Calculated properties

formula; symmetry; system; theory; remark; calculated band gap [eV]; observed
Hf2ZrS2Te2Se2; C2/m; -; rMS-RPBEl; -; 0.0; -
LiMnH₃; Pmmn; -; DFT-HSE06; -; 0.0; -
BaAu₂Ge; P6₃/mmc; on the lattice of BaNi2Ge; HISS; -; 0.0; -
SrF₄; C2/m; -; DFT-r2SCAN; -; 2.5; -
Na₅H₇S₄O₁₈; P1̄; -; DFT-HSE06; -; 7.4; -
C₈H₁₀Ag₂N₆O₄S; C2/c; -; DFT-HSE06; -; 3.6; -
Rb₂U₃NpO₁₂; C2/m; -; r²SCAN+U; -; 1.5; -
Rb₃Sb₂Br₉; P3̄m1; on the r2SCAN+rVV10 structure; r²SCANh; -; 2.4; optical gap 2.48 eV (at an unstated temperature)
KNa₃Al₄Si₄O₁₆; P2₁; -; DFT-HSE06; -; 6.5; -
Rb₂MnI₄; I4/mmm; -; DFT-HSE06; not the ground state; 2.8; -
LaPt2SbAs; P4/nmm; -; DFT-PBEsol; -; 0.0; -
VSeS; R-3m; -; DFT-HSE06; -; 0.0; -
MnBSn; P2₁/m; -; HISS; doubtful; 1.0; -
ScCu₂GaO₄; P3̄m1; at 8 GPa; DD-RSH-CAM; -; 3.4; -
Mo₂NbPtSe₈; P2/m; at 2 GPa; GFN1-xTB (tight binding); doubtful: it relaxed to a cell whose proportions differ from the given one's by over 8%; 0.0; -
orthorhombic Bi₂S₃; -; -2% uniaxial strain along [001]; rev-vdW-DF2; -; 1.2; unstrained Bi2S3 (Pnma): band gap 1.3 eV (direct)
LaIn₃S₆; P2₁/m; -; r²SCAN+rVV10; -; 1.6; -
LiSeAsS; Pm; -; DFT-HSE06; -; 0.5; -
Ca₂SnSe₃; Immm; -; B3LYP; -; 2.2; -
Ba3SrCu4O8; Cm; +3% biaxial strain in the (010) plane; optPBE-vdW; -; 0.0; -
LiHP2O6; C2/c; -; DFT-HSE06; -; 7.8; -
C₇H₁₃NO₂S₂; P2₁; -; DFT-HSE06; -; 5.4; -
Cs₂SiF₆; Fm3̄m; +1% biaxial strain in the (111) plane; GW (G0W0 from PBEsol); -; 10.7; -
Zn₂Sn₂Sb₃As; C2; -; DFT-HSE06; -; 0.5; -
SrTiRuO₆; P2; -; DFT-HSE06; -; 0.4; -
Co₅SiB₂; I4/mcm; -; DFT-r2SCAN; -; 0.0; -
LaPtAuSi₂; P4/nmm; -; DFT-r2SCAN; -; 0.0; -
LiEuCu2F8; I422; -; DFT-HSE06; -; 4.2; -
MgBeHg2Te4; P3m1; -; r²SCAN0; -; 1.9; -
LaRh; P2₁/m; -; DFT (LDA); -; 0.0; -
ZnGa6Al2; P-6m2; -; DFT-r2SCAN; -; 0.0; -
AlRhF6; R-3; -1.5% uniaxial strain along [1-100]; B3PW91; -; 4.5; -